Calculated properties

compound & space group & system & observed & functional & remark & result \\
\hline
NbW4Mo3 & Pmmm & (001) face, NbW-terminated, with WMo beneath & - & r²SCAN & - & work function 4.71 eV \\
MgZrRhPd & F-43m & - & - & r²SCAN & - & wavelength (dip in reflectance) 630 nm; reflectance (dip in reflectance) 40 % \\
AgAlSiO4 & I-4 & holes & - & r2SCAN with spin–orbit coupling & The holes are so heavy that they may hop rather than move in bands, which the calculation assumes & Seebeck coefficient at 300 K (doping 1e+18 per cm³) 792 μV/K; Seebeck coefficient at 300 K (doping 1e+19 per cm³) 594 μV/K; Seebeck coefficient at 300 K (doping 1e+20 per cm³) 396 μV/K; Seebeck coefficient at 300 K (doping 1e+21 per cm³) 205 μV/K \\
Na2Ba9Sn3O4 & Cmmm & - & - & r2SCAN+rVV10 & - & volume 30.3 Å³ per atom \\
InSb2S4Cl & C2/m & - & a = 19.877, b = 3.852, c = 11.484 Å (293 K, X-ray diffraction, on the paper's own axes) & r2SCAN0 & - & lattice constant a 20.335 Å; lattice constant b 3.831 Å; lattice constant c 11.824 Å; cell angle β 119.13 degrees \\
amorphous SiO2/largely crystalline HfO2 with a layer of Pb-Sr oxide containing 75% Pb and 25% Sr & - & - & - & r2SCAN with HSE06's opening & a learned potential made the glass & calculated slab gap 3.892 eV \\
Mg14NiSn & P-6m2 & - & - & r²SCAN & - & unscreened plasma energy of free electrons 4.54 eV; least unscreened plasma energy over polarisations 4.47 eV; lowest plasmon 11.62 eV; plasmonic quality −ε1/ε2 at 633 nm 1.3; sunlight absorbed by an opaque piece 18 %; daylight through a 10 nm film 16 % \\
Au2SnSb & R-3m & - & - & r²SCAN & - & states at Fermi level with spin-orbit coupling 0.45 per eV per atom \\
C3H7N11O2 & Cc & - & - & r2SCAN+rVV10 & - & energy above hull 422 meV/atom; cohesive energy 4.23 eV/atom; density 1.82 g/cm³ \\
hexagonal NiSe & - & - & - & r²SCAN & - & mean Bader charge (Ni) 0.63 e; mean Bader charge (Se) -0.63 e \\
C12H8AgF6N6P & P-1 & - & - & r2SCAN+rVV10 & - & gap slope with pressure -131 meV/GPa; calculated gap slope with log volume 2.01 eV; calculated least direct gap slope with log volume 1.75 eV; hydrostatic bulk modulus 15.4 GPa \\
Ca4AuSn8 & Pmm2 & - & - & r²SCAN & - & nearest neighbours (Au–Sn) 2.65 Å; nearest neighbours (Sn–Sn) 2.92 Å; nearest neighbours (Ca–Sn) 3.21 Å; nearest neighbours (Ca–Au) 3.39 Å \\
Ba5Ga4Se10 & Fmm2 & - & - & r2SCAN+rVV10 & - & distance to the next valence band 0.05 eV \\
V2O5 & Cc & - & - & r2SCAN shifted to the HSE06 gap & - & onset of direct absorption at 1 per μm 3.25 eV; calculated onset above band gap 0.28 eV; onset of direct absorption at 10 per μm 3.61 eV; direct absorption at 589 nm 0.00 per μm; efficiency of an ideal solar cell 0.5 μm thick by direct absorption 2.3 % \\
Fm-3m CaTe(100) on I4/mmm Ca4P2O(001) & - & - & - & r2SCAN+rVV10 & - & work of separation 1.11 J/m²; shortest distance across 2.98 Å; interface dipole 1.01 eV \\
Pr2NiSn6 & Cmmm & (041) surface, no spin & - & r²SCAN & - & work function 3.81 eV \\
PuRu3C & Pm-3m & - & - & r²SCAN & - & plasma frequency 4.25 eV; rms Fermi velocity 4.83 ×10⁵ m/s; resistivity times mean free path 15.2 ×10⁻¹⁶ Ω m² \\
Ti4Co5Ga & P4/mmm & - & - & r²SCAN & - & states at the Fermi level 0.47 per eV per atom \\
YNi3B & Imma & - & - & r²SCAN & - & reflectance (450 nm) 49 %; reflectance (550 nm) 59 %; reflectance (633 nm) 63 %; reflectance (650 nm) 63 % \\
KAcTeSe & R3m & - & - & HSE06 & - & calculated least direct gap 3.10 eV; calculated band gap with spin-orbit coupling 2.41 eV; calculated least direct gap with spin-orbit coupling 2.89 eV \\
In2TeSe5 & P21212 & - & - & r2SCAN+rVV10 & - & magnetic moment 0.00 μB per atom \\
Mg3Zn3Ga & C2/m & - & - & r²SCAN & - & mean Bader basin volume (Mg) 7.0 Å³; mean Bader basin volume (Zn) 25.6 Å³; mean Bader basin volume (Ga) 25.8 Å³ \\
CsLuO2 & R-3m & - & - & PBEsol & - & elastic Debye temperature 323.4 K \\
Ta3Ir4Ga & Pmmm & - & - & r²SCAN & - & electrons per atom (filled shells, Ta 5d) 3.9; band centre from the Fermi level (filled shells, Ta 5d) -3.24 eV; electrons per atom (filled shells, Ir 5d) 7.9; band centre from the Fermi level (filled shells, Ir 5d) -3.51 eV; electrons per atom (filled shells, Ga 4s) 1.1; band centre from the Fermi level (filled shells, Ga 4s) -7.91 eV \\